Calculated properties

optB88-vdW run on 2H-WTe2 (space group P63/mmc), sheet, 2 layers finished: cleaving energy = 0.4 J m-2
r2SCAN+rVV10 run on K2HfTeO6 (space group Fm-3m) finished: self-trapped hole (STH) binding energy = 0.33 eV, hole polaron level above the VBM = 1.22 eV
DFT-r2SCAN run on GeSe, nanosheet, parallel-stacked bilayer, Ge on top of Ge (remark: doubtful) finished: ionization potential (IP) = 5.8 eV
DFT-r2SCAN run on MoCrB₂ (space group #119) finished: crystal density = 7.45 g/cm3, energy above the convex hull of competing phases = 16 meV atom⁻¹, atomization energy per atom = 5.83 eV/atom, electronic density of states at the Fermi level N(EF) = 0.30 per eV per atom
r2SCAN+rVV10 run on Si₂O₃(OH)₂ (space group #4) finished: crystal density = 2.22 g/cm3, atomization energy per atom = 5.53 eV/atom; vs lab value: Si2O3(OH)2 (monoclinic, P2/c): density = 2060 kg/m³
DFT-r2SCAN run on TiPO₄ (space group #141) finished: volume = 10 A^3/atom; vs lab value: TiPO4 (Cmcm): volume = 11.09 Å³/atom (diffraction)
DFT-r2SCAN run on NaNi₂S₂ (space group #139) finished: crystal density = 4.16 g/cm3, energy above the convex hull of competing phases = 54 meV atom⁻¹, atomization energy per atom = 3.90 eV/atom, electronic density of states at the Fermi level N(EF) = 0.56 per eV per atom
DFT-r2SCAN run on NiSn₂ (space group #140) finished: total magnetic moment per atom = 0.0 μ_B/atom
PBEsol+D3 run on rock-salt CaSe (space group #225), at 2 gigapascals finished: harmonic mean of the directional hole effective masses = 0.357 mₑ
DFT-r2SCAN run on RbC₃ (space group #164) finished: calculated energy gap = 0.0 eV
r2SCAN+rVV10 run on BeZnH4 (space group C2221) finished: crystal density = 2.39 g/cm3, energy above the convex hull of competing phases = 50 meV atom⁻¹, atomization energy per atom = 2.49 eV/atom
PBEsol+D3 run on Li2O (space group Fm-3m) finished: calculated smallest valence-to-conduction band gap at the same k-point = 5.288 eV
DFT-r2SCAN run on NaCuVF6 (space group P42nm) finished: crystal density = 3.85 g/cm3, energy above the convex hull of competing phases = 29 meV atom⁻¹, atomization energy per atom = 4.40 eV/atom
DFT-r2SCAN run on Sr₃W₂O₉ (space group #15) finished: crystal density = 7.10 g/cm3, atomization energy per atom = 6.27 eV/atom
r2SCAN with independent particles and HSE06's gap, at long wavelengths run on HfTa₂O₆F₂ (space group #8), gap: HSE06, wavelength: 589, thickness: 500 finished: index of refraction n(λ → ∞) at the independent-particle level = 1.98, zero-frequency birefringence at the independent-particle level = 0.097
DFT (LDA) run on CaAuAs (space group F-43m) (remark: without LO-TO splitting) finished: highest-frequency Γ mode without LO–TO splitting = 218 cm-1